First-principles data

When Ca₃SbCl₃ (space group Pm3̄m) is calculated with PBEsol, the cell volume per atom is 29 Å3/atom.
We ran PBEsol on fcc Au (under 6 GPa pressure) and found that its cell volume per atom is 16 Å3/atom. Experiment gives Au (Fm-3m) at ambient pressure a volume of 16.88 Å³/atom (293 K, diffraction).
When MgTb₆O₆Cl₈ (space group P3̄m1) (temperature: 300) is calculated with r2SCAN+rVV10, the average lattice thermal conductivity κL at 300 K without isotope scattering (Boltzmann transport equation, r2SCAN) is 10.79 W m⁻¹ K⁻¹, the four-phonon contribution to the total scattering rate of heat-carrying phonons at 300 K (BTE, r2SCAN) is 4 % and the r2SCAN BTE mean free path Λ50 at 50% thermal conductivity accumulation at 300 K is 42.7 nm.
We ran a calculation of effective masses (r2SCAN on HSE06+D3's structure, without spin-orbit coupling) on CuSi₂I₃ (space group P3̄m1) and found that its smallest principal effective mass of holes is 1.33 m0, its hole effective mass in the heaviest direction is 3.21 m0, its VB1–VB2 splitting at the VBM is 0.00 eV, its minimum energy separation to the next conduction band for states near the CBM is 0.02 eV and its smallest energy separation to the next band among states near the valence band maximum is 0.00 eV.
We ran r²SCAN on AlMo₂Ti (space group Fm3̄m) and found that its maximum on-site magnetic moment is 0.26 μB, its μ0M is 0.18 T, its magnitude of the spin polarisation of the Fermi-level density of states is 12 % and its FM stabilisation energy against the most favourable competing order is 4 meV per magnetic atom.
When CdI2-type MgI₂ (space group P3̄m1) is calculated with PBE+D3 (remark: doubtful), the electron band mass is 0.49 m0.
When NbS₂Cl₂ (space group C2/m) is calculated with r2SCAN+D4, the r2SCAN+vdW average phonon linewidth-to-frequency ratio at 300 K is 1.0 %, the κL,max/κL,min (r2SCAN+vdW, 300 K) is 14.6, the r2SCAN BTE mean free path Λ50 at 50% thermal conductivity accumulation at 300 K is 54.1 nm, the average lattice thermal conductivity κL at 300 K without isotope scattering (Boltzmann transport equation, r2SCAN) is 6.93 W m⁻¹ K⁻¹, the maximum over directions of the lattice thermal conductivity (LTC) at 300 K using r²SCAN with a dispersion correction is 12.0 W m⁻¹ K⁻¹ and the four-phonon contribution to the total scattering rate of heat-carrying phonons at 300 K (BTE, r2SCAN) is 6 %.
When AgWO₃(OH)·H₂O (space group P2₁) is calculated with DD-r2SCANH with spin-orbit coupling, the calculated energy gap is 3.6 eV.
We ran r²SCAN on Na₂SnC₄O₈ (space group C2/c) and found that its cell volume per atom is 13 Å3/atom. In experiments on it, the volume is 12.73 Å³/atom (diffraction).
We ran r²SCAN on Na2SiO3 (space group Cmc21) and found that its theoretical density is 2.65 g/cm³, its E_compound − E_competing phases is -46 meV atom⁻¹ and its cohesion energy is 5.11 eV atom⁻¹. In the lab, Na2SiO3 (Cmc21) shows a density of 2.61 g/cm³ (298 K).
When OsCrLaO₆ (space group P3̄1c) is calculated with r2SCAN+rVV10 (remark: the magnetic order is undecided), the total magnetic moment per atom is 0.6 μB per atom.
When O2-CoLiO₂ (space group P6₃mc) is calculated with r2SCAN+U, with faces that PET-OMat relaxed and DFT didn't, the E_f of a 5 nm particle (ML-relaxed slabs, no DFT relaxation) is -1.606 eV atom⁻¹.